formula & method & cell volume V \\
\hline
C11H10N2 (P-1, Z = 2, 150 K, diffraction) & experiment & 451.4 Å³, or 9.81 Å³ per atom \\
Na9Sn4 (Cmcm, Z = 4, diffraction) & experiment & 1507 Å³, or 28.99 Å³ per atom \\
SiS2 (I-42d, Z = 4, X-ray diffraction) & experiment & 256.1 Å³, or 21.34 Å³ per atom \\
UTeN (P4/nmm, 6 atoms per cell, diffraction) & experiment & 115 Å³, or 19.16 Å³ per atom \\
ErCuTe2BrO6 (P21/c, Z = 4, 293 K, diffraction) & experiment & 742.7 Å³, or 16.88 Å³ per atom \\
Ba6Ru3Cl2O12 (P-3m1, Z = 1, diffraction) & experiment & 436.8 Å³, or 18.99 Å³ per atom \\
CaHCl (PbFCl type, P4/nmm, 6 atoms per cell) & experiment & 101.1 Å³, or 16.85 Å³ per atom \\
VCrO4 (Cmcm, 24 atoms per cell, diffraction) & experiment & 273.2 Å³, or 11.38 Å³ per atom \\